{"formula": "Pd5AgS", "sg": "P4/mmm", "xc": "HISS", "remark": "without LO-TO splitting", "highest-frequency Γ mode without LO–TO splitting [cm^-1]": 272}
{"formula": "Li2CdSnS4", "sg": "I-42m", "case": "+3% biaxial strain in the (001) plane", "xc": "HSE06 hybrid DFT", "calculated Eg^dir [eV]": 2.728, "measured": "unstrained Li2CdSnS4 (orthorhombic, Pmn21): band gap 3.26 eV"}
{"formula": "Sn2Te", "sg": "No. 63", "xc": "optB86b-vdW", "ΔEf [eV/atom]": 0.0}
{"formula": "amorphous O66.67Zr16.67Si16.67", "case": "point defect P_Si, site average", "xc": "HSE06 hybrid DFT", "remark": "this method missed its lab check; a learned potential made the glass", "E_vert(-1→0) referenced to the valence band maximum [eV]": 1.06, "Ec − E_vert(-1→0) [eV]": 4.51}
{"formula": "W on β-Ga2O3(100)", "xc": "r2SCAN with HSE06 band edges", "remark": "this method failed its lab check", "p-type barrier height [eV]": 3.19}
{"formula": "Sn3Ge8Pb", "sg": "No. 156", "xc": "rev-vdW-DF2", "wavenumber of the lowest-lying optical phonon at the Brillouin zone centre (negative if imaginary) [cm^-1]": 23.26}
{"formula": "Sc2Ti4O11", "sg": "No. 12", "xc": "HSE06 hybrid DFT", "average Sc-site bond length (5 nearest neighbors) [angstrom]": 2.158}
{"formula": "anti-ThCr2Si2-type Dy2BiO2", "case": "under 2.5 GPa pressure", "xc": "DFT (PBEsol)", "volume per atom [Å^3/atom]": 19}
{"formula": "La2Cu3In", "sg": "Fmmm", "xc": "r2SCAN meta-GGA", "Cu–Cu nearest-neighbor distance [angstrom]": 2.48, "nearest-neighbour bond length d(Cu–In) [angstrom]": 2.63, "nearest-neighbour bond length d(La–Cu) [angstrom]": 3.12, "nearest-neighbour bond length d(La–In) [angstrom]": 3.30}
{"formula": "NbFeRuAl", "sg": "F-43m", "xc": "r2SCAN meta-GGA", "hydrostatic pressure coefficient of the energy gap [meV/GPa]": -6.5, "calculated band gap volume deformation potential [eV]": 1.53, "calculated aV (lowest direct gap) [eV]": 3.24, "bulk modulus [GPa]": 235}
{"formula": "La2SnTe5", "sg": "No. 55", "xc": "r2SCAN+rVV10", "shear modulus μ [GPa]": 20.9, "Young's modulus (Y) [GPa]": 55.7, "ν": 0.33, "ρ_calc [g/cm³]": 6.82, "bulk modulus [GPa]": 55.1, "universal anisotropy index A^U": 0.62}
{"formula": "cubic Laves phase YRh2(100) on tetragonal Cu2ZnGeS4(001)", "xc": "r2SCAN+rVV10", "remark": "this method failed a lab check: work of separation", "ideal work of separation (W_sep) [J m-2]": 2.29}
{"formula": "GaS (gallium monosulfide)", "sg": "No. 160", "xc": "r2SCAN+D4", "ρ_calc [g/cm³]": 3.92, "decomposition energy ΔEd (compound minus competing phases) [meV per atom]": -92, "measured": "GaS (hexagonal (lamellar), P63/mmc): density 3.86 g/cm³"}
{"formula": "Mg3PdAu2Ga3", "sg": "No. 189", "xc": "r2SCAN meta-GGA", "Pd-4d N(EF) per eV per Pd atom": 0.20, "Au-5d N(EF) per eV per Au atom": 0.069, "Ga-4s N(EF) per eV per Ga atom": 0.090, "Ga-4p N(EF) per eV per Ga atom": 0.55}
{"formula": "ordered MgSe0.75S0.25", "sg": "No. 31", "case": "point defect Mg_i, under the most favorable growth conditions for the defect", "xc": "r2SCAN+rVV10 with HSE06 band edges", "remark": "further charges may be stable", "defect formation energy E^f for a mid-gap Fermi level [eV]": 0.20}
{"formula": "Y2NiIrGa4", "sg": "Amm2", "xc": "r2SCAN meta-GGA", "principal component of the electric field gradient at the nickel site [×10²¹ V/m²]": 3.14, "asymmetry parameter of the electric field gradient at Ni": 0.30, "Ni quadrupolar coupling constant CQ (absolute value) [MHz]": 12.3, "highest zero-field quadrupole resonance frequency of the Ni nuclei [MHz]": 6.25}
{"formula": "alpha-gallium mononitride", "case": "(Li_Ga + V_N) complex", "xc": "HSE06 hybrid DFT", "defect magnetic moment μ in the q = +1 state [μB]": 0, "defect magnetic moment μ in the q = -1 state [μB]": 0}
{"formula": "Sc4PdAu2Ga", "sg": "R-3m", "case": "In substituting for Ga, 1 in 4", "xc": "r2SCAN+SOC", "substitution energy [eV]": 0.3}
{"formula": "Rb2K5O2I3", "sg": "No. 139", "xc": "r2SCAN+rVV10", "calculated Eg^dir (with SOC) [eV]": 1.59}
{"formula": "Sc3PtO", "sg": "No. 63", "xc": "r2SCAN meta-GGA", "number of electrons per f.u. not assigned to any atom": 0.15}
{"formula": "NiGaTeO6", "sg": "No. 163", "xc": "HSE06 hybrid DFT", "highest Ni on-site moment magnitude within atom-centered spheres [μB]": 1.78, "highest O on-site moment magnitude within atom-centered spheres [μB]": 0.42}
{"formula": "(100) HoRhGe2 surface", "sg": "No. 71", "xc": "r2SCAN meta-GGA", "specific surface energy [J m-2]": 1.5}
{"formula": "ScSeCl", "sg": "No. 216", "xc": "DFT (PBEsol)", "k at 193 nm": 1.127, "Δn (ne − no)": 0.000}
{"formula": "Hf7AsO16", "sg": "P1", "xc": "r2SCAN meta-GGA", "net spin moment [μ_B/atom]": 0.0}
{"formula": "NaLaRuH6", "sg": "No. 216", "xc": "r2SCAN meta-GGA", "bulk modulus K [GPa]": 62}
{"formula": "Zr5RuRh2", "sg": "Pbam", "xc": "r2SCAN meta-GGA", "real part of the dielectric constant at a wavelength of 633 nm": -5.0, "Im(ε) at 633 nm": 26}
{"formula": "MoF3 (molybdenum(III) fluoride)", "sg": "No. 167", "case": "(0001)-oriented surface, terminated by a half layer of Mo, with 3 F beneath, from the bulk band edges", "xc": "r2SCAN+U", "surface EA [eV]": 3.0}
{"formula": "(10-11) MoPd4 surface", "sg": "No. 166", "case": "9.5 Å thick film", "xc": "vdW-DF3-opt1", "remark": "doubtful: it includes the strain energy of another functional's geometry", "specific surface energy [J m-2]": 2.2}
{"formula": "MgSiSb2", "sg": "No. 122", "xc": "HSEsol", "ΔEf [eV/atom]": -0.1}
{"formula": "BaSn(PO4)2", "sg": "C2/m", "xc": "r2SCAN meta-GGA", "hole mass 34° off the c-axis [m_e]": 1.6, "effective hole mass parallel to b [m_e]": 2.1, "m* of holes at 34° from the normal to (100) [m_e]": 13}
{"formula": "Tm2In", "sg": "No. 194", "xc": "DFT (PBEsol)", "volume per atom [Å^3/atom]": 27, "measured": "volume 26.58 Å³/atom (diffraction)"}
{"formula": "CaB2C2", "sg": "No. 127", "case": "Cu in dilute solid solution", "xc": "r2SCAN meta-GGA", "Cu solution enthalpy [eV]": 2.39, "enthalpy of solution of Cu at saturation [eV]": 2.52, "Cu-induced volume change per dopant atom [Å^3]": 2.6, "heat of solution at saturation minus that from the element [eV]": 0.13}